{"formula": "double perovskite Sr₂CaMoO₆", "case": "Co_Mo", "xc": "r2SCAN with HSE06 band edges", "ZPL for capture of a valence-band hole (initial charge state -2) [eV]": 2.18, "lattice relaxation energy for hole capture by the -2 charge state [eV]": 0.68, "mean phonon energy of the q → q + 1 hole-capture transition with q = -2 [meV]": 57, "lower bound on the HR factor for hole capture at charge -2": 11.8, "classical barrier ΔEb for non-radiative hole capture in the -2 charge state [eV]": 0.83, "PL band maximum ħω_max for radiative capture of a VBM hole in charge state -2 [eV]": 1.50}
{"formula": "Cs3Bi2Br9", "sg": "P-3m1", "experiment": "optical gap = 2.62 eV (powder, absorption edge)", "xc": "HSE06", "calculated Eg [eV]": 3.1}
{"formula": "intermetallic Au₂Zn₃", "sg": "Fdd2, no. 43", "xc": "r2SCAN", "plasma energy ħω_p [eV]": 6.17, "rms band velocity at the Fermi level [×10⁵ m/s]": 9.98, "ρ·λ [×10⁻¹⁶ Ω m²]": 14.0, "minimum plasma frequency [eV]": 5.89, "largest intraband plasma frequency [eV]": 6.58, "figure of merit ρλ along the optimal transport axis [×10⁻¹⁶ Ω m²]": 12.4}
{"formula": "CaY", "sg": "P3m1", "xc": "r2SCAN", "net spin moment [μ_B/atom]": 0.0}
{"formula": "rubidium ruthenium fluoride Rb₃RuF₆", "sg": "P1̄, no. 2", "case": "99Ru Mössbauer spectroscopy", "xc": "r2SCAN", "chemical isomer shift of Ru relative to ruthenium metal [mm/s]": -0.76, "ruthenium nuclear quadrupole coupling e²Qq [mm/s]": -1.81, "electric field gradient Vzz at Ru [×10²¹ V/m²]": -23.4, "ηQ(Ru)": 0.05}
{"formula": "Y₆PtSe₃S₂", "sg": "C2/m, no. 12", "xc": "r2SCAN", "bulk modulus B [GPa]": 80}
{"formula": "amorphous LaTaBaOx (La:Ta:Ba = 57:37:6)", "xc": "r2SCAN+rVV10", "remark": "a learned potential made the glass", "specific heat capacity in the harmonic approximation at 500 K [J/(g K)]": 0.351, "specific heat capacity in the harmonic approximation at 600 K [J/(g K)]": 0.361}
{"formula": "intermetallic Sc₅Ni₄Al", "sg": "P4/mmm, no. 123", "xc": "r2SCAN", "average Bader charge of Sc [e]": 1.45, "average Bader charge of Ni [e]": -1.52, "average Bader charge of Al [e]": -1.18}